Computed values

## MnRu in Pm-3m
r²SCAN results
ΔE_hull: 0.0 meV atom⁻¹
E_coh: 4.88 eV per atom
density of states at the Fermi level: 0.49 per eV per atom
Sommerfeld parameter γ from the bare DOS at EF: 2.28 mJ/(mol K²)
density ρ: 9.66 g cm⁻³

## alpha-moly disilicide (MoSi2)
r²SCAN results
300 K volume: 13.47 Å³ per atom
ρ(300 K): 6.25 g cm⁻³
B_static: 218 GPa
modulus of hydrostatic compression at a temperature of 0 K: 213 GPa
modulus of hydrostatic compression at a temperature of 300 K: 211 GPa
heat capacity at constant pressure (T = 300 K): 64.2 J/(mol K)
measured: volume = 13.42 Å³/atom (diffraction), density = 6.3 g/cm³ (C11b), bulk modulus = 191.8 GPa (tetragonal, about 95% dense, 5.991 g/cc), heat capacity = 63.6 J/(mol K) (298 K)

## V10Co in C2/m
r²SCAN results
ΔE_hull: 8 meV atom⁻¹
E_coh: 4.73 eV per atom
density of states at the Fermi level: 1.09 per eV per atom
Sommerfeld parameter γ from the bare DOS at EF: 28.4 mJ/(mol K²)
density ρ: 6.65 g cm⁻³

## Ru2AlP in Cmcm
r²SCAN results
ΔE_hull: 16 meV atom⁻¹
E_coh: 5.56 eV per atom
density of states at the Fermi level: 0.26 per eV per atom
Sommerfeld parameter γ from the bare DOS at EF: 2.44 mJ/(mol K²)
density ρ: 8.03 g cm⁻³